LaCuO$_{2}$ in P6$_{3}$/mmc by WC → lowest zone-center optical phonon frequency (negative if imaginary) 31.47 cm^-1
rock-salt HgTe in Fm-3m, at 4 GPa by SCAN → mean density of states in a window of roughly ±0.2 eV centred on E$_{F}$ 0.523 states/eV per atom, mean carrier speed at the Fermi energy 9.413 10⁵ m/s
HfV2N2 in Immm by r2SCAN+SOC → mean density of states in a window of roughly ±0.2 eV centred on E$_{F}$ 0.598 states/eV per atom
Ba2Pd6BiAs in R-3m by r²SCAN → Bi quadrupolar coupling magnitude 206 MHz, highest NQR transition frequency for Bi 34.3 MHz, V$_{zz}$(As) 6.51 ×10²¹ V/m², EFG asymmetry parameter η at the As site 0.00, As quadrupolar coupling magnitude 49.0 MHz, highest NQR transition frequency for As 24.5 MHz
SrAs$_{2}$Te in Cmcm by r2SCAN+rVV10 → ΔH$_{f}$ -1.0 eV/atom
Li$_{5}$Cu$_{4}$P$_{6}$ in Immm by r²SCAN → imaginary part of the interband dielectric function at 0.5 eV 11, imaginary part of the interband dielectric function at 0.75 eV 9.2, imaginary part of the interband dielectric function at 1 eV 8.4, imaginary part of the interband dielectric function at 1.25 eV 6.6, imaginary part of the interband dielectric function at 1.5 eV 4.3, imaginary part of the interband dielectric function at 2 eV 3.5
alpha-GaN, uniaxial [11$\bar{2}$0] strain of +2.4%, laterally clamped by vdW-DF-C09 → calculated band gap 1.7 eV [experiment: unstrained GaN (hexagonal, P63mc): band gap 3.44 eV (298 K)]
Pd2As on 3C-SiC(110) by r2SCAN with HSE06 band edges (remark: this method failed its lab check) → E$_{c}$ − E$_{F}$ at the interface 0.72 eV, E$_{F}$ − E$_{v}$ at the interface 1.50 eV
ZnGeP$_{2}$ in P$\bar{4}$m2 by r2SCAN shifted to the HSE06 gap → calculated onset energy in excess of the band gap E$_{g}$ 0.32 eV, optical absorption edge at 10 μm⁻¹ (direct transitions only) 2.19 eV, absorption coefficient at 589 nm from direct transitions 7.5 per μm, η$_{max}$ of an ideal 0.5 μm thick solar cell (direct transitions only) 22.7 %
LaNbO$_{4}$ in P2$_{1}$/c by r²SCAN → lowest zone-center optical phonon frequency (negative if imaginary) -189.7 cm^-1, ε$_{∞}$ (isotropic average) 5.175, orientationally averaged refractive index in the long-wavelength limit 2.275 [experiment: LaNbO4 (fergusonite, C2/c): refractive index 2.077 (single crystal, least principal value)]
TiSiC$_{2}$ in R3m by WC → average volume per atom 12 Å³/atom
Rh(111)/hexagonal CdS(10$\bar{1}$0) by r2SCAN+rVV10 with HSE06 band edges (remark: this method failed a lab check: a barrier's change between two metals on one substrate) → E$_{c}$ − E$_{F}$ at the interface 0.352 eV, E$_{F}$ − E$_{v}$ at the interface 1.84 eV [experiment: Rh on CdS: Schottky barrier for electrons 0.75 eV (in hydrogen)]
MgHg2Zn2Te5 in R3m, R3m order with 36% unlike pairs by PET-OMat-S (machine-learned potential) → elastic Debye temperature θ$_{D}$ 164.8 K
LaPdGa$_{6}$ in P4/mmm by r²SCAN → modulus of rigidity 30 GPa, Young's modulus 80 GPa
In3PTe3 in Pmn21 by r2SCAN+rVV10 → convex hull distance ΔE$_{hull}$ 16 meV atom⁻¹, cohesive energy (E$_{coh}$) 3.10 eV/atom, calculated density 5.51 g/cm³, formation energy E$_{f}$ calculated with spin–orbit coupling (SOC) -0.382 eV/atom
Sr2Ga2O5 in Pbca by r²SCAN → elastic constant C$_{44}$ 56.0 GPa, elastic constant C$_{55}$ 67.3 GPa, elastic constant C$_{66}$ 42.3 GPa
La$_{8}$RuAl$_{2}$ in C2/m by r²SCAN → minimum lanthanum–ruthenium bond distance d$_{min}$ 2.72 Å, distance between nearest lanthanum atoms 3.10 Å, minimum lanthanum–aluminum bond distance d$_{min}$ 3.33 Å
amorphous C56H33B11 at 2.242 g/cm³ by r2SCAN+rVV10 (remark: a learned potential made the glass; the glass is under strong stress; this method failed its lab check; its conductivities tend to be low) → κ$_{AF}$(600 K) 2.15 W m-1 K-1
SrNiSO$_{6}$ in P312, biaxially strained by +1% in the (0001) plane by HSE06 → average volume per atom 11 Å³/atom
La$_{2}$Au$_{3}$Ga$_{6}$ in P$\bar{6}$2m by r²SCAN → average interband contribution to Im(ε) in the 800–2500 nm range 39
HgS in R3m by PBEsol (remark: without LO-TO splitting) → maximum zone-center phonon frequency (no LO-TO splitting) 280 cm^-1 [experiment: HgS (P3121): highest zone-centre phonon 342 cm⁻¹ (Raman and infrared spectroscopy)]
NbFe$_{3}$ in P6$_{3}$/mmc by r²SCAN → μ$_{0M}$ 1.35 T, spin polarisation at the Fermi level -10 %
ZnSi$_{2}$P$_{3}$ in Imm2 by r²SCAN → average Bader charge of Zn 0.66 e, average Bader charge of Si 1.80 e, average Bader charge of P -1.42 e
Nd2AlO3N in I4mm, at 300 K by r²SCAN → lattice thermal conductivity along the a axis 9.2 W m-1 K-1, lattice thermal conductivity along the b axis 9.2 W m-1 K-1, phonon thermal conductivity parallel to c 7.7 W m-1 K-1